Computed values

Formula	Space group	System	Theory	Volume [Å³ per atom]	lab value
CrTi3HfC5	R3m	-2.25% biaxial strain parallel to (0001)	r2SCAN	9.9	-
Ti2CaSrN4	P4mm	-	r²SCAN0	13.8	-
Al5Ga2N7	C2/m	-	r2SCAN	8.6	-
Rh5Ir3	P4/mmm	-	SevenNet-l3i5 (machine-learned potential)	14.4	-
Zr5VC6	C2/m	-	PET-OMat-S (machine-learned potential)	12.4	-
Pt3NaB	P6/mmm	-	r2SCAN	14.8	volume 14.67 Å³/atom (diffraction)
Pb2SeTe	Fd-3m	-	MACE-MPA-0 (machine-learned potential)	32.8	-
AgPdZr	I4mm	-	r2SCAN	18.0	-
alpha-Pd3Nb	-	-	r2SCAN	15.3	volume 14.90 Å³/atom (diffraction)
In2CoSc6	P-62m	-	r2SCAN	22.1	-
zirconium dodecaboride	Fm-3m	-	PBE	7.8	volume 7.81 Å³/atom (140 K, diffraction)
PtSr2LiO6	P21/c	-	r2SCAN	12.2	-